Calculated properties

According to an estimate of Ce³⁺'s light (PBEsol ΔSCF and a learned potential's force constants, scaled to measurement), pyrochlore Hf2Gd2O7 has an estimated energy of Ce³⁺'s 5d-4f emission of 3.39 eV.